Computed values

Task: estimate the DFT-HSE06 result for LiSrAlF6 (space group P-31c).
Answer: compression modulus 63 GPa

Q: What does r²SCAN+rVV10 give for NaBaCa (space group P4/nmm)?
A: The compression modulus is 10 GPa.

Task: estimate the r²SCAN+rVV10 result for AgNb₂Te₄ (space group Pm).
Answer: compression modulus 56 GPa

Q: What does DFT-r2SCAN give for Ag₅Sc₄Y (space group P4/mmm)?
A: The compression modulus is 85 GPa.

Task: estimate the r²SCAN+U result for AgMnVO4 (space group Pnma).
Answer: compression modulus 104 GPa

Task: estimate the DFT-r2SCAN result for Al₃Ga₃Zr₂ (space group Pmmm).
Answer: compression modulus 106 GPa

Task: estimate the DFT-r2SCAN result for CoFe₃Ni₇Pt (space group Pmmm).
Answer: compression modulus 212 GPa

Q: What does r²SCAN+rVV10 give for Hf₂Te (space group C2/m)?
A: The compression modulus is 89 GPa.

Task: estimate the DFT-HSE06 result for TaVB4 (space group Pmma).
Answer: compression modulus 316 GPa

Q: What does DFT-HSE06 give for hexagonal Mn₃Sn?
A: The compression modulus is 63 GPa.
Measurements on Mn3Sn (P63/mmc) find a bulk modulus of 64.5 GPa (hexagonal kagome, antiferromagnetic, single crystal, 300 K, resonant ultrasound spectroscopy).

Task: estimate the DFT-r2SCAN result for Pd₂Sr₂Zn₁₅ (space group R3̄m).
Answer: compression modulus 78 GPa

Task: estimate the DFT-r2SCAN result for FeSiU (space group Pnma).
Answer: compression modulus 88 GPa

Q: What does r²SCAN+U give for MnHf(SO4)3 (space group R3c)?
A: The compression modulus is 66 GPa.

Task: estimate the DFT-r2SCAN result for CrCu₃Se₄ (space group P4̄3m).
Answer: compression modulus 37 GPa

Task: estimate the DFT-r2SCAN result for Ga₃Pd (space group Cmcm).
Answer: compression modulus 100 GPa

Q: What does DFT-r2SCAN give for AlGaMgS₄ (space group I4̄)?
A: The compression modulus is 45 GPa.